Calculated properties

formula	space group	case	functional	result	experiment
Ti2N2S	P63/mmc	double counting: fixed, bands: pbesol, kelvin: 600	PBEsol+DMFT at 600 K with a fixed double counting, paramagnetic	paramagnet's gap by DMFT 0.0 eV; paramagnet's largest lasting local moment along one axis by DMFT 0.04 μB; largest instantaneous local moment along one axis by DMFT 1.38 μB	-
NiPd3Cu2	P-3m1, #164	u: 5.0, j: 0.1, double counting: fixed, bands: pbesol, kelvin: 600	PBEsol+DMFT at 600 K with U = 5 eV, J = 0.1 eV and a fixed double counting, paramagnetic	paramagnet's gap by DMFT 0.0 eV; paramagnet's largest lasting local moment along one axis by DMFT 0.71 μB; largest instantaneous local moment along one axis by DMFT 1.04 μB	-
MgNi2Pd9Te2	P4/mmm	double counting: fixed, bands: pbesol, kelvin: 600	PBEsol+DMFT at 600 K with a fixed double counting, paramagnetic	paramagnet's gap by DMFT 0.0 eV; paramagnet's largest lasting local moment along one axis by DMFT 0.78 μB; largest instantaneous local moment along one axis by DMFT 1.05 μB	-
CoNiB	Fmmm, #69	double counting: fixed, bands: r2scan, kelvin: 600	r2SCAN+DMFT at 600 K with a fixed double counting, paramagnetic	paramagnet's gap by DMFT 0.0 eV; paramagnet's largest lasting local moment along one axis by DMFT 0.30 μB; largest instantaneous local moment along one axis by DMFT 1.45 μB	-
Co3Ni4Pt	P4/mmm, #123	double counting: fixed, bands: r2scan, kelvin: 600	r2SCAN+DMFT at 600 K with a fixed double counting, paramagnetic	paramagnet's gap by DMFT 0.0 eV; paramagnet's largest lasting local moment along one axis by DMFT 0.95 μB; largest instantaneous local moment along one axis by DMFT 1.64 μB	-
Co2NiCu6	P-3m1, #164	double counting: fixed, bands: pbesol, kelvin: 600	PBEsol+DMFT at 600 K with a fixed double counting, paramagnetic	paramagnet's gap by DMFT 0.0 eV; mass enhancement by DMFT 2.20; electronic heat capacity coefficient γ by DMFT, per formula unit 81.4 mJ/(mol K²); paramagnet's largest lasting local moment along one axis by DMFT 0.94 μB; largest instantaneous local moment along one axis by DMFT 1.64 μB	-
Fe5GeB2	I4/mcm	u: 7.6, double counting: fixed, bands: pbesol, kelvin: 600	PBEsol+DMFT at 600 K with U = 7.6 eV and a fixed double counting, paramagnetic	paramagnet's gap by DMFT 0.0 eV; mass enhancement by DMFT 3.16; electronic heat capacity coefficient γ by DMFT, per formula unit 136.3 mJ/(mol K²); paramagnet's largest lasting local moment along one axis by DMFT 1.43 μB; largest instantaneous local moment along one axis by DMFT 2.15 μB	-
Fe2NiSn3	Cmmm, #65	double counting: fixed, bands: pbesol, kelvin: 600	PBEsol+DMFT at 600 K with a fixed double counting, paramagnetic	paramagnet's gap by DMFT 0.0 eV; mass enhancement by DMFT 3.36; electronic heat capacity coefficient γ by DMFT, per formula unit 99.3 mJ/(mol K²); paramagnet's largest lasting local moment along one axis by DMFT 1.34 μB; largest instantaneous local moment along one axis by DMFT 2.10 μB	-
V2GeN	P6_3/mmc, #194	double counting: fixed, bands: pbesol, kelvin: 600	PBEsol+DMFT at 600 K with a fixed double counting, paramagnetic	paramagnet's gap by DMFT 0.0 eV; mass enhancement by DMFT 1.33; electronic heat capacity coefficient γ by DMFT, per formula unit 13.3 mJ/(mol K²); paramagnet's largest lasting local moment along one axis by DMFT 0.31 μB; largest instantaneous local moment along one axis by DMFT 1.85 μB	V2GeN (P63/mmc): band gap = 0 eV (metallic, no gap)
Hf6Fe16Si7	Fm-3m	-	PBEsol+DMFT at 600 K with a fixed double counting, paramagnetic	paramagnet's gap by DMFT 0.0 eV; mass enhancement by DMFT 1.71; electronic heat capacity coefficient γ by DMFT, per formula unit 133.7 mJ/(mol K²); largest instantaneous local moment along one axis by DMFT 1.90 μB; lasting local moment by DMFT 0.73 μB	-
SrCoPdAs2	I-4m2, #119	double counting: fixed, bands: r2scan, kelvin: 600	r2SCAN+DMFT at 600 K with a fixed double counting, paramagnetic	paramagnet's gap by DMFT 0.0 eV; paramagnet's largest lasting local moment along one axis by DMFT 0.81 μB; largest instantaneous local moment along one axis by DMFT 1.59 μB	-
Ba2MoTcO6	Fm-3m, #225	double counting: following, bands: r2scan, kelvin: 600	r2SCAN+DMFT at 600 K, paramagnetic	paramagnet's gap by DMFT 0.0 eV; lasting local moment by DMFT 1.70 μB; instantaneous local moment by DMFT 2.31 μB	-
Pd5Te2	C2/m, #12	-	PBEsol+DMFT at 600 K with a fixed double counting, paramagnetic	paramagnet's gap by DMFT 0.0 eV; mass enhancement by DMFT 1.05; electronic heat capacity coefficient γ by DMFT, per formula unit 8.9 mJ/(mol K²); largest instantaneous local moment along one axis by DMFT 0.67 μB; paramagnet's largest lasting local moment along one axis by DMFT 0.02 μB	-
TiVRu4Ge2	R-3m, #166	double counting: fixed, bands: r2scan, kelvin: 600	r2SCAN+DMFT at 600 K with a fixed double counting, paramagnetic	paramagnet's gap by DMFT 0.0 eV; paramagnet's largest lasting local moment along one axis by DMFT 0.94 μB; largest instantaneous local moment along one axis by DMFT 1.93 μB	-
HfTi2C3	Immm, #71	-	r2SCAN+DMFT at 600 K with a fixed double counting, paramagnetic	paramagnet's gap by DMFT 0.0 eV; mass enhancement by DMFT 1.03; electronic heat capacity coefficient γ by DMFT, per formula unit 1.8 mJ/(mol K²); largest instantaneous local moment along one axis by DMFT 1.46 μB; paramagnet's largest lasting local moment along one axis by DMFT 0.04 μB	-
CrB2	P6_3/mmc, #194	double counting: fixed, bands: r2scan, kelvin: 600	r2SCAN+DMFT at 600 K with a fixed double counting, paramagnetic	paramagnet's gap by DMFT 0.0 eV; paramagnet's largest lasting local moment along one axis by DMFT 0.75 μB; largest instantaneous local moment along one axis by DMFT 2.06 μB	CrB2 (P6/mmm): band gap = 0 eV (a metal, no gap)
VRhGe	Pnma, #62	double counting: fixed, bands: r2scan, kelvin: 600	r2SCAN+DMFT at 600 K with a fixed double counting, paramagnetic	paramagnet's gap by DMFT 0.0 eV; paramagnet's largest lasting local moment along one axis by DMFT 0.98 μB; largest instantaneous local moment along one axis by DMFT 2.14 μB	-
YFe5CoNi3Si4	Ima2, #46	double counting: fixed, bands: pbesol, kelvin: 600	PBEsol+DMFT at 600 K with a fixed double counting, paramagnetic	paramagnet's gap by DMFT 0.0 eV; mass enhancement by DMFT 2.08; electronic heat capacity coefficient γ by DMFT, per formula unit 115.7 mJ/(mol K²); paramagnet's largest lasting local moment along one axis by DMFT 1.06 μB; largest instantaneous local moment along one axis by DMFT 1.99 μB	-
CrNb15O13	P4/mmm, #123	double counting: following, bands: r2scan, kelvin: 600	r2SCAN+DMFT at 600 K, paramagnetic	paramagnet's gap by DMFT 0.0 eV; instantaneous local moment by DMFT 2.52 μB	-
orthorhombic MnNiGe	Pnma	double counting: fixed, kelvin: 600	r2SCAN+DMFT at 600 K with a fixed double counting, paramagnetic	paramagnet's gap by DMFT 0.0 eV; paramagnet's largest lasting local moment along one axis by DMFT 3.08 μB; largest instantaneous local moment along one axis by DMFT 3.35 μB	-